First-principles data

compound, space group, case, functional, result, expt.
Cs5AuSeI2, P4/nmm, -, r2SCAN+rVV10, volume 45 A^3/atom, -
monoclinic tungsten dioxide, "P21/c, No. 14", -, r2SCAN+U, volume 11 A^3/atom, volume 11.09 Å³/atom (diffraction)
CoWB, "Pnma, No. 62", -, PBE, net magnetic moment μ 0.0 μB per atom, -
Li3RhHg4, Im-3m, -, r2SCAN, bulk modulus 72 GPa, -
Bi2Ca2Ra2O, "I4/mmm, No. 139", -, r2SCAN+rVV10, formation enthalpy -1.7 eV atom⁻¹, -
Ru3ZrC, "Pm-3m, No. 221", -, r2SCAN, bulk resistivity at room temperature 12 μΩ·cm, -
CaSi2H4I2, P3m1, -, rev-vdW-DF2, formation enthalpy -0.5 eV atom⁻¹, -
Sr2SbBr, "R-3m, No. 166", -, HSE06, computed energy band gap 1.6 eV, -
CrRbF6, "R-3, No. 148", bands: r2scan, r2SCAN, W (frontier d-orbital bandwidth) 0.21 eV; t_max (frontier d bands) 0.030 eV; frontier d-level spread 0.03 eV, -
Ga2SbAs, Pmm2, "neutral Ga interstitial, 24-atom cell", PBE, computed energy gap between occupied and unoccupied states 0.000 eV, -
CsPbBrCl2, P4/mmm, "-3% biaxial strain in the (100) plane, other dimensions held", r2SCAN, direction-averaged hole mass mh (harmonic mean) 0.164 m0; energy relative to the unstrained structure 15.88 meV atom⁻¹; average in-plane stress (σxx + σyy)/2 (tensile > 0) -2.280 GPa, -
MnSrF4, "I4/mcm, No. 140", -, CHGNet 0.3.0 (machine-learned potential), highest phonon frequency at q = 0 for the cell used in the calculation 437.4 cm⁻¹, -